## Ni0.44Ta0.31B0.18P0.07 glass
DFT (r2SCAN) results
remark: a learned potential made the glass
electronic density of states at the Fermi energy: 0.59 per eV per atom
γ_bare: 1.7 ×10⁻⁴ k_B/K per atom

## AgBaSn2 (No. 63)
DFT (r2SCAN) results
energy above the convex hull: 3 meV per atom
E_coh per atom: 3.39 eV/atom
DOS at EF: 0.35 per eV per atom
unrenormalized Sommerfeld coefficient γ0: 3.28 mJ/(mol K²)
volumetric mass density: 6.71 g cm⁻³
formation energy per atom including spin-orbit coupling: -0.530 eV/atom

## Cu2GaSr (No. 166)
DFT (r2SCAN) results
vibrational entropy S_vib at T = 50 K: 21.2 J/(mol K)
vibrational entropy S_vib at T = 100 K: 61.2 J/(mol K)
vibrational entropy S_vib at T = 200 K: 119.2 J/(mol K)
vibrational entropy S_vib at T = 298 K: 156.8 J/(mol K)
vibrational entropy S_vib at T = 600 K: 225.2 J/(mol K)
vibrational entropy S_vib at T = 1000 K: 275.6 J/(mol K)

## SSeTl2 (No. 69)
r2SCAN+rVV10, harmonic results
upper-to-lower edge frequency ratio of the lowest phonon band gap (r2SCAN, 1 if no gap): 1.09
zero-point energy (r2SCAN): 20.0 meV per atom
S_vib(298 K, r2SCAN): 197.2 J/(mol K)

## ScY2Zn2 (No. 127)
DFT (r2SCAN) results
energy above the convex hull: 60 meV per atom
E_coh per atom: 3.31 eV/atom
DOS at EF: 0.82 per eV per atom
unrenormalized Sommerfeld coefficient γ0: 9.65 mJ/(mol K²)
volumetric mass density: 4.94 g cm⁻³

## Al2As4HgSi3 (No. 5), temperature: 300
self-consistent phonons (a learned potential corrected by r2SCAN+rVV10, on DFT's structure as the potential relaxed it when warm) results
SCPH phonon free energy at 300 K using a machine-learned potential corrected to r2SCAN: -1.9 meV per atom
lattice vibrational entropy at T = 300 K (SCPH, ML force field corrected to r2SCAN): 288 J/(mol K)
temperature above which the structure is dynamically stable by SCPH with a machine-learning potential corrected to r2SCAN: 0.0 K
anharmonicity measure σ^A at 300 K without zero-point motion (SCPH, r2SCAN-corrected potential): 0.19

## Ca2MgY (No. 99)
DFT (r2SCAN) results
energy above the convex hull: 54 meV per atom
E_coh per atom: 2.50 eV/atom
DOS at EF: 0.88 per eV per atom
unrenormalized Sommerfeld coefficient γ0: 8.32 mJ/(mol K²)
volumetric mass density: 2.30 g cm⁻³

## K2S2SeTh (No. 12)
r2SCAN+rVV10 results
isochoric molar heat capacity at 50 K: 53.4 J/(mol K)
isochoric molar heat capacity at 100 K: 103.8 J/(mol K)
isochoric molar heat capacity at 200 K: 134.4 J/(mol K)
isochoric molar heat capacity at 298 K: 142.8 J/(mol K)
isochoric molar heat capacity at 600 K: 147.6 J/(mol K)
isochoric molar heat capacity at 1000 K: 148.8 J/(mol K)

## BaCaMgSn2 (No. 119)
DFT (r2SCAN) results
energy above the convex hull: 89 meV per atom
E_coh per atom: 3.11 eV/atom
DOS at EF: 0.21 per eV per atom
unrenormalized Sommerfeld coefficient γ0: 2.50 mJ/(mol K²)
volumetric mass density: 4.42 g cm⁻³
formation energy per atom including spin-orbit coupling: -0.642 eV/atom

## hafnon (hafnium silicate) (HfSiO4)
first-order quasi-harmonic phonons in HSE06 (with r2SCAN's k-mesh correction) results
coefficient of linear thermal expansion αL at 300 K, averaged over directions (HSE06 hybrid functional): 2.9 ppm/°C
HSE06 average coefficient of linear thermal expansion between 300 and 1000 K: 3.9 ppm/°C
HSE06-calculated mean Grüneisen constant at 300 K: 0.76
rate of pressure rise with temperature at constant volume (HSE06, 300 K): 1.94 MPa/K
HSE06-calculated bulk modulus in the Reuss approximation at T = 300 K: 224.8 GPa
HSE06 isobaric heat capacity at 300 K: 99.6 J/(mol K)
measured: linear thermal expansion coefficient 3.6 10⁻⁶/K (298 to 1573 K, XRD)

## Hf5Si3 (No. 193)
r2SCAN, harmonic results
upper-to-lower edge frequency ratio of the lowest phonon band gap (r2SCAN, 1 if no gap): 1.07
zero-point energy (r2SCAN): 36.1 meV per atom
S_vib(298 K, r2SCAN): 251.2 J/(mol K)

## 1T-vanadium diselenide (VSe2) (No. 164)
PBEsol+DMFT results
Sommerfeld coefficient γ: 11.970 mJ/(mol K²)